First-principles data

Task: estimate the r²SCAN result for Ru5TaSc4 (space group P4/mmm).
Answer: bulk modulus B 173 GPa

Task: estimate the r²SCAN result for Co3Pd5 (space group P4/mmm).
Answer: bulk modulus B 181 GPa

Q: What does r2SCAN+rVV10 give for Sn2P2S6 (space group P21/c)?
A: The bulk modulus B is 25 GPa.

Q: What does r2SCAN+rVV10 give for YBO3 (space group Pnma)?
A: The bulk modulus B is 134 GPa.
In the lab, YBO3 (monoclinic pseudo-vaterite, C2/c) shows a bulk modulus of 164 GPa (high-pressure powder XRD).